Computed values

Within DFT-LDA, HgPbS2 (P-4m2) is found to have a computed smallest valence-to-conduction band gap at the same k-point of 0.952 eV. CaGe3Te4 (Pm) was studied in GW (G₀W₀@r2SCAN), where its computed smallest valence-to-conduction band gap at the same k-point equals 0.829 eV and its median optical transition energy equals 2.378 eV. Cs2SiH6 (Fm-3m) (-2% uniaxial strain along [001]) was studied in DFT (PBEsol), where its computed smallest valence-to-conduction band gap at the same k-point equals 2.732 eV. The (100) surface of AcHO2 (P21) (12.7 Å film) was studied in HSE06 hybrid DFT, where its computed smallest valence-to-conduction band gap at the same k-point equals 4.562 eV. Cs2ZrCl6(111) surface (Fm-3m) (film thickness 12.0 Å) was studied in HSE06 hybrid DFT, where its computed smallest valence-to-conduction band gap at the same k-point equals 5.189 eV. Experiment gives Cs2ZrCl6 (Fm-3m) an optical gap of 4.77 eV (nanostructure, UV-visible absorption onset). α-rhombohedral B (-2.4% (0001) biaxial strain) was studied in r2SCAN meta-GGA, where its computed smallest valence-to-conduction band gap at the same k-point equals 1.519 eV. In the lab, B (amorphous) shows a smallest direct gap of 2.08 eV (298 K, onset of direct absorption, tentative assignment, 0.37 um film, optical absorption). Within HSE06 hybrid DFT, 2H-MoTe2 (under uniaxial strain of -1% in the [11-20] direction) is found to have a computed smallest valence-to-conduction band gap at the same k-point of 1.451 eV. When unstrained MoTe2 (P63/mmc) is measured, the smallest direct gap is 1.03 eV (room-temperature photoluminescence). thortveitite-type In2Si2O7 (under uniaxial strain of +2% in the [001] direction) was studied in r2SCAN+D3(BJ), where its computed smallest valence-to-conduction band gap at the same k-point equals 3.674 eV. Within DFT-LDA, CaNiO3 (P63mc) is found to have a computed smallest valence-to-conduction band gap at the same k-point of 1.380 eV. Within rSCAN, Ba2BiSbO6 (Cm) is found to have a computed smallest valence-to-conduction band gap at the same k-point of 1.151 eV. Within r2SCAN+SOC, MgAg2SiSe4 (I-42m) is found to have a computed smallest valence-to-conduction band gap at the same k-point of 1.231 eV. Within DFT-LDA, PtSi2O4 (P2_1/c) (ε = -3% along [100], all other strain components zero) is found to have a computed smallest valence-to-conduction band gap at the same k-point of 0.722 eV. Sb2Si3S9 (P6_3/m) (-1% (0001) biaxial strain) was studied in rev-vdW-DF2, where its computed smallest valence-to-conduction band gap at the same k-point equals 1.888 eV. H4PbNCl3 (R3) was studied in HSE06 hybrid DFT, where its computed smallest valence-to-conduction band gap at the same k-point equals 3.704 eV. AuC2N3 (Cmcm) (+1.2% (001) biaxial strain) was studied in HSE06+D3, where its computed smallest valence-to-conduction band gap at the same k-point equals 3.887 eV, its elastic strain energy equals -0.111 meV/atom and its mean in-plane stress σ∥ (positive = tensile) equals 0.219 GPa. Cs2H2FCl3 (Fmm2) (under uniaxial strain of +2.4% in the [100] direction) was studied in M06-SX, where its computed smallest valence-to-conduction band gap at the same k-point equals 6.049 eV.